Crystal & Symmetry & measured & Functional & Calculated band-gap energy [eV] \\
\hline
Sr2InSbO6 & P21/c & optical gap 4.0 eV (roughly, leaving aside a weak absorption at lower energies, at room temperature, by diffuse reflectance, on a powder) & DD-r2SCANH with spin-orbit coupling & 4.78 \\